{"compound": "VTl₄Cl₇", "space_group": "C2/m", "method": "r2SCAN+U+rVV10", "Neel temperature [K]": 8.1, "T_MFA [K]": 48, "Curie–Weiss temperature [K]": -47, "magnon band width [meV]": 12, "highest magnon speed [km s⁻¹]": 9.0}
{"compound": "Zn₃Ag₉La", "space_group": "C2/m", "method": "r²SCAN", "elastic tensor component C11 [GPa]": 147, "elastic tensor component C12 [GPa]": 64.3, "elastic tensor component C13 [GPa]": 68.5, "elastic tensor component C22 [GPa]": 132, "elastic tensor component C23 [GPa]": 85.3, "elastic tensor component C33 [GPa]": 126}
{"compound": "Gd2S3-type Sc2O3", "space_group": "Pnma", "system": "holes", "method": "HSE06 + SOC", "thermoelectric power at 900 K and a carrier density of 1e+18 cm⁻³ [μV K⁻¹]": 779, "thermoelectric power at 900 K and a carrier density of 1e+19 cm⁻³ [μV K⁻¹]": 581, "thermoelectric power at 900 K and a carrier density of 1e+20 cm⁻³ [μV K⁻¹]": 383, "thermoelectric power at 900 K and a carrier density of 1e+21 cm⁻³ [μV K⁻¹]": 186}
{"compound": "Bi₄Ti₄Hf", "space_group": "I4/m", "method": "r²SCAN", "total magnetic moment per atom [Bohr magnetons per atom]": 0.51}
{"compound": "In₂TeO₆ (indium tellurate)", "space_group": "P321", "system": "hole carriers", "method": "r2SCAN + SOC", "remark": "The holes are so heavy that they may hop rather than move in bands, which the calculation assumes", "maximum power factor divided by relaxation time at 300 K [×10¹⁰ W/(m K² s)]": 14, "maximum power factor divided by relaxation time at 600 K [×10¹⁰ W/(m K² s)]": 16, "maximum power factor divided by relaxation time at 900 K [×10¹⁰ W/(m K² s)]": 15}
{"compound": "Ba₂RbIO₆", "space_group": "R3̄", "method": "r²SCAN", "Vzz at the O nucleus [×10²¹ V/m²]": 13.4, "EFG asymmetry parameter η at the O site": 0.13, "absolute value of eQV_zz/h at the oxygen nucleus [MHz]": 8.29, "maximum oxygen nuclear quadrupole resonance (NQR) frequency [MHz]": 2.48}
{"compound": "Zn₂CuLa₈", "space_group": "C2/m", "method": "r²SCAN", "elastic tensor component C46 [GPa]": -1.2}
{"compound": "WCrMnO₆", "space_group": "P1̄", "method": "r2SCAN+U", "hull distance [meV per atom]": 76, "crystal density [g/cm3]": 6.77}
{"compound": "PtNiS₄", "space_group": "C2/m", "method": "r2SCAN+rVV10", "elastic tensor component C44 [GPa]": 46.1, "elastic tensor component C55 [GPa]": 32.1, "elastic tensor component C66 [GPa]": 49.0, "elastic tensor component C15 [GPa]": -23.7, "elastic tensor component C25 [GPa]": -23.8, "elastic tensor component C35 [GPa]": -52.0}
{"compound": "Ba2ZnIn3Ga4", "space_group": "P-4m2", "method": "r²SCAN", "Vzz at the Ba nucleus [×10²¹ V/m²]": 3.49, "EFG asymmetry parameter η at the Ba site": 0.50, "absolute value of eQV_zz/h at the barium nucleus [MHz]": 19.9, "maximum barium nuclear quadrupole resonance (NQR) frequency [MHz]": 10.4, "Vzz at the Zn nucleus [×10²¹ V/m²]": -3.25, "EFG asymmetry parameter η at the Zn site": 0.00}
{"compound": "GaCo₂Cr", "space_group": "P4/mmm", "system": "neutral interstitial hydrogen atom, 32-atom cell", "method": "r²SCAN", "maximum host-atom displacement [angstrom]": 0.060}
{"compound": "CaGe₃", "space_group": "I4/mmm", "method": "r²SCAN", "frequency of the highest phonon mode [cm⁻¹]": 226, "average phonon frequency ⟨ω⟩ [cm⁻¹]": 130, "ΘD from the first moment of the phonon DOS [K]": 249, "max. phononic bandgap width [cm⁻¹]": 0, "zero-point energy [meV per atom]": 24.1, "constant-volume specific heat capacity at 298 K [kJ/(kg K)]": 0.373, "measured": "Debye temperature 330 K (calorimetric, low-temperature heat capacity)"}